Simulation summary

1. VTc2Si (Fm-3m): the RPA on formation and cohesion (on PBEsol's orbitals) formation energy by the RPA -0.51 eV per atom, cohesive energy by the RPA 6.28 eV per atom
2. Mo2RuCu (P4mm): PBEsol energy of formation 0.22 eV per atom
3. Zr2CdC (P6_3/mmc): r2SCAN density 6.93 g/cm³, energy above competing phases 29 meV/atom, cohesive energy 5.64 eV/atom, states at Fermi level 0.53 per eV per atom
4. VIrSb (F-43m): r2SCAN density 10.74 g/cm³, cohesive energy 5.21 eV/atom, states at Fermi level 0.508 per eV per atom
5. TiOBr2 (Imm2): r2SCAN+rVV10 volume 21.9 Å³ per atom
6. Cs2MgCdCl6 (P-3m1): r2SCAN+rVV10 density 3.60 g/cm³, energy above competing phases 7 meV/atom, cohesive energy 3.36 eV/atom
7. Ba2LaSbO6 (C2/m): PBE net moment 0.00 μB per atom
8. ε-Ti2N: r2SCAN+rVV10 density 4.98 g/cm³, energy above competing phases -52 meV/atom, cohesive energy 6.38 eV/atom, states at Fermi level 0.45 per eV per atom [expt.: density 4.91 g/cm³ (X-ray density)]
9. Fe2Co7Ni (P3m1): MEAM (force field) bulk modulus 204 GPa
10. Nb3Au (Pm-3n): r2SCAN+SOC volume 17.7 Å³ per atom [expt.: volume 17.56 Å³/atom (diffraction)]
11. TiMo (Pm-3m): MACE-MPA-0 (machine-learned potential) (remark: without LO-TO splitting) top optical phonon 218 cm⁻¹
12. B1 BaTe: PBEsol calculated band gap 1.42 eV
13. Li2Mn2OTe2 (Cmcm): r2SCAN density 4.30 g/cm³, energy above competing phases 63 meV/atom, cohesive energy 3.59 eV/atom
14. Pd2SBr2 (I4_1/amd): rev-vdW-DF2 net moment 0.00 μB per atom
15. Li3MnCl6 (C2/m): r2SCAN+U (remark: the magnetic order is undecided) net moment 0.00 μB per atom
16. L12 ZrIr3 (Pm-3m): r2SCAN elastic constant C44 213.7 GPa, Drude plasma energy (mean over directions) 6.309 eV, resistivity times mean free path, ρλ (mean over directions) 8.380 10⁻¹⁶ Ω m², Poisson's ratio (Hill average) 0.261, longitudinal speed of sound in a polycrystal 5.335 km/s, transverse speed of sound in a polycrystal 3.036 km/s
17. Ba2ZnN2 (I4/mmm): GLLB-SC mean electron mass 0.68 electron masses
18. ScGe2F7 (C2): the Bethe-Salpeter equation (on r2SCAN's bands) binding energy of the lowest singlet exciton by the Bethe-Salpeter equation 1.488 eV, total oscillator strength of the first bright exciton 0.17 per nm³, height of the lowest singlet exciton above the lowest triplet 1225.1 meV
19. LiHfSiAs (P4/nmm): r2SCAN spin polarisation of the current, negative for the minority spin 0.0 %
20. InAl2As3 (P3m1), fixed InAl2Sb3 cell: LAK calculated band gap 0.00 eV
21. Ba3Te4 (Immm): PBE density 5.05 g/cm³, energy above competing phases 96 meV/atom, cohesive energy 3.65 eV/atom
22. Cs2CrF4 (P4/mmm): r2SCAN+U calculated least direct gap 3.15 eV
23. BaGa2SiSe6 (P1): r2SCAN electronic permittivity 6.05, lowest optical vibration 47 cm⁻¹, highest vibration at Γ, with the longitudinal shift 445 cm⁻¹, frequency of Ba with the other atoms held 56 cm⁻¹
24. BePdF6 (P4/n): HSE06 calculated band gap 2.67 eV
25. KIO4 (I4_1/a): HSE06 calculated least direct gap 4.61 eV, density 3.56 g/cm³, energy above competing phases 95 meV/atom [expt.: density 3.62 g/cm³ (tetragonal, 298 K)]
26. NH2F7 (Cmm2): r2SCAN+rVV10 net moment 0.00 μB per atom
27. GdScO3 (Pnma): PBE net moment 0.00 μB per atom
28. KNaB2O4 (R3): PBEsol static permittivity 8.8
29. K2SiO3 (Cmcm): r2SCAN density 2.59 g/cm³, energy above competing phases 20 meV/atom, cohesive energy 5.00 eV/atom [expt.: K2SiO3 (orthorhombic): density 2.417 g/cm³]
30. ZrV2N2 (R-3m): PBE net moment 0.00 μB per atom
31. Ca2PdO3 (Immm), fixed Sr2PdO3 cell: PBEsol mean distance to the nearest neighbour 2.149 Å, mean distance from the Ca site to its 7 nearest neighbours 2.600 Å
32. HfTiH3 (Cmmm): r2SCAN highest vibration at Γ, without the longitudinal shift 1382 cm⁻¹, lowest optical vibration 118 cm⁻¹, frequency of H in step with its own copies 1230 cm⁻¹